crystal  symmetry  experiment  functional  r2SCAN gap with the coupling [eV]
Ba3Mo2O9  R-3c  -  r²SCAN with spin–orbit coupling  3.12
AgRhMo$_2$O$_8$  P$\bar{3}$m1  -  r²SCAN with spin–orbit coupling  1.91
Rb$_3$Sr$_2$PaTe$_6$  C2/m  -  r²SCAN with spin–orbit coupling  1.28
NH$_4$C$_2$HO$_4$  P2$_1$/c  -  r²SCAN with spin–orbit coupling  3.49
rhombohedral lanthanum gallium oxide  -  LaGaO3 (Pnma): band gap = 4.4 eV  r²SCAN with spin–orbit coupling  4.44
SrAgScSe$_2$S  Cmcm  -  r²SCAN with spin–orbit coupling  1.30
Bi2Sn3Se6  R-3m  -  r²SCAN with spin–orbit coupling  0.00
RbCuO2  Cmcm  -  r²SCAN with spin–orbit coupling  1.32
KSr$_2$AcS$_4$  P2/m  -  r²SCAN with spin–orbit coupling  2.14
KV$_2$SbO$_8$  C2/m  -  r²SCAN with spin–orbit coupling  3.17
K$_3$Ca$_2$H$_7$  I4/mmm  -  r²SCAN with spin–orbit coupling  3.71
Zn$_4$Ta$_2$O$_9$  P$\bar{3}$c1  -  r²SCAN with spin–orbit coupling  3.56
C$_{12}$H$_{12}$FeN$_{10}$O$_2$  P2$_1$/c  -  r²SCAN with spin–orbit coupling  1.48
FrY(BH$_4$)$_4$  I4$_1$/a  -  r²SCAN with spin–orbit coupling  6.58
Ac$_2$MgTiS$_6$  C2/m  -  r²SCAN with spin–orbit coupling  1.10
C2H8FN4O4P  Cc  -  r²SCAN with spin–orbit coupling  5.57
La2Ag2Ti3O10  I4/mmm  -  r²SCAN with spin–orbit coupling  2.13
CsRbCd$_2$Sb$_2$  P$\bar{3}$m1  -  r²SCAN with spin–orbit coupling  0.31